Calculations on Ti6CuAl [P-6m2] with r2SCAN yield a formation energy of -0.12 eV per atom. Calculations on CaTa2O6 [P-31m] with r2SCAN (remark: has imaginary modes; without LO-TO splitting) yield a highest zone-center phonon of 760 cm⁻¹. With HSE06, we obtain for Al4N2PAs [Cm] (in the Ga4N2PAs lattice) a density of states within about 0.2 eV of the Fermi level of 0.035 states/eV per atom. With HISS, we obtain for WTaTiC3 [P-6] a calculated band gap of 0.00 eV. With r2SCAN+rVV10, we obtain for glassy As-Se-Ge (33 at.% Se and 29 at.% Ge, balance As) (remark: a learned potential made the glass) an electronic dielectric constant of 12.2 and a static dielectric constant of 18.0. Calculations on Pd2Si [P4/nmm] with HSE06 (remark: doubtful: it includes the strain energy of another functional's geometry) yield a formation energy of -0.79 eV per atom. Experiment gives Pd2Si (P-62m) a formation enthalpy of -240 kJ/mol (298 K). With HSEsol, we obtain for LuPt2Si2 [I4/mmm] (in the LuCr2Si2 lattice) a density of states within about 0.2 eV of the Fermi level of 0.326 states/eV per atom. Calculations on AgAu4In [C2/m] with r2SCAN yield a formation energy of -0.12 eV per atom. With r2SCAN + SOC, we obtain for Pb2CdUO6 [P21/c] a undoped conductivity over relaxation time (900 K) of 0.00030 ×10¹⁸ per Ω m s. With r2SCAN, we obtain for ordered HfGe0.5Si0.5As [P-4m2] a density of 9.32 g/cm³, an energy above competing phases of 41 meV/atom, a cohesive energy of 5.23 eV/atom and a states at Fermi level of 0.30 per eV per atom. Calculations on NaHS4 [P-1] with r2SCAN+rVV10 shifted to the HSE06 gap yield a calculated onset above band gap of 0.01 eV, an onset of direct absorption at 10 per μm of 1.98 eV and an efficiency of an ideal solar cell 0.5 μm thick by direct absorption of 26.3 %. With r2SCAN+U, we obtain for FeP2O6 [C2/c] a volume of 12.2 Å³ per atom. Measurements on it find a volume of 12.09 Å³/atom (295 K, diffraction). With r2SCAN, we obtain for Ba2Mg4Ge3Bi [P-4m2] a field gradient Vzz (Ba) of 3.77 ×10²¹ V/m², a field gradient's asymmetry (Ba) of 0.42, a quadrupole coupling size (Ba) of 21.5 MHz, a highest NQR line (Ba) of 11.1 MHz, a field gradient Vzz (Bi) of -57.9 ×10²¹ V/m² and a field gradient's asymmetry (Bi) of 0.00. Calculations on SrCu2P2 [P4/nmm] with r2SCAN yield a formation energy of -0.63 eV per atom. Calculations on Nb3Mo2Ru [P4/mmm] (in the V3Mo2Ru lattice) with PBEsol+DMFT yield a largest lasting moment of a d shell in the paramagnet of 0.070 μB, a largest instantaneous moment of a d shell of 1.705 μB and a mass enhancement of the quasiparticles of 1.091. Calculations on Rb2KTlI4 [P2/m] with r2SCAN shifted to the HSE06 gap + SOC yield an onset of direct absorption at 1 per μm of 3.86 eV, a calculated onset above band gap of 0.02 eV, an onset of direct absorption at 10 per μm of 4.10 eV, a direct absorption at 589 nm of 0.00 per μm and an efficiency of an ideal solar cell 0.5 μm thick by direct absorption of 0.1 %. With r2SCAN+rVV10 shifted to the HSE06 gap, we obtain for Yb(H2SO4)2(HSO4)2 [P-1] an onset of direct absorption at 1 per μm of 4.69 eV, a calculated onset above band gap of 1.69 eV, an onset of direct absorption at 10 per μm of 5.02 eV, a direct absorption at 589 nm of 0.00 per μm and an efficiency of an ideal solar cell 0.5 μm thick by direct absorption of 0.7 %. With r2SCAN, we obtain for SrPdZn2Ga [Imm2] a states at the Fermi level of 0.37 per eV per atom. Calculations on ScOsO4 [P-421m] with r2SCAN yield a volume of 11.4 Å³ per atom. With r2SCAN, we obtain for Ti6Mn5Ir [Immm] a states at the Fermi level per eV per atom of its element (Ti 3d) of 0.41, a states at the Fermi level per eV per atom of its element (Mn 3d) of 0.80 and a states at the Fermi level per eV per atom of its element (Ir 5d) of 0.14. Calculations on Pd2Pt3Zn3 [Immm] with r2SCAN yield a permittivity at 633 nm (ε1) of -7.5 and a permittivity at 633 nm (ε2) of 27. With HSE06, we obtain for CTe8S7O32 [P1] a magnetic moment of 0.00 μB per atom. Calculations on Zn [C2/m] with r2SCAN yield an interband ε2 (3 eV) of 13 and an interband ε2 (5 eV) of 1.6. With r2SCAN with HSE06 band edges, we obtain for the Mg_In defect in In(SeO3)(OH) [P-1] (2i site at (0.31, 0.69, 0.49), under the growth conditions most favorable for the defect) (remark: further charges may be stable) a formation energy with Fermi level at valence band top (charge +2) of 0.70 eV, a formation energy with Fermi level at valence band top (charge +1) of 1.02 eV and a formation energy with Fermi level at valence band top (charge -1) of 2.90 eV. Calculations on Na2AcNpCl8 [P2/m] with r2SCAN+rVV10 yield an effective density of valence states at 300 K of 3.3e+20 per cm³, a distance to the next valence band of its spin of 0.09 eV and a distance to the valence top of the other spin of 1.89 eV. With r2SCAN, we obtain for ScRh4Si2 [Pnma] a resistivity times mean free path along worst axis of 46.3 ×10⁻¹⁶ Ω m². With r2SCAN, we obtain for Li4BaB2N4 [P-1] an electron density of states mass of 1.9 m_e, an effective density of conduction states at 300 K of 6.4e+19 per cm³, a distance to the next conduction band of 0.18 eV, a hole mass of 1.6 m_e, a hole density of states mass of 2.4 m_e and an effective density of valence states at 300 K of 9.1e+19 per cm³. Calculations on LaNiCu11 [C2/m] with r2SCAN yield a resistivity times mean free path along worst axis of 21.2 ×10⁻¹⁶ Ω m². Calculations on Tl3ScPa2Te6 [C2/m] with r2SCAN+rVV10 yield a magnetisation of 0.12 T and a spin polarisation at Fermi level of 100 %. Calculations on Ni2Pt5Ge [Pbam] with r2SCAN yield a states at Fermi level with spin-orbit coupling of 0.46 per eV per atom. With r2SCAN shifted to the HSE06 gap, we obtain for TlAs3O8 [P-3] a refractive index at long wavelengths of 1.85, an electronic permittivity of 3.41, a refractive index at 589 nm of 1.88, a birefringence at long wavelengths of 0.038, a birefringence at 589 nm of 0.043 and a Abbe number of 32. Calculations on Sc2Pt2Zn [Immm] with r2SCAN yield a nearest neighbours (Pt–Zn) of 2.57 Å and a nearest neighbours (Sc–Pt) of 2.73 Å.